When Ca2AcPBr4 (P3m1) is calculated with r²SCAN+U ΔSCF, scaled to measurement, the estimated energy of the first Ce³⁺ 4f–5d absorption band is 2.40 eV.
When monticellite (CaMgSiO4) (Pnma) is calculated with PBEsol ΔSCF, scaled to measurement, the estimated energy of the first Ce³⁺ 4f–5d absorption band is 3.43 eV.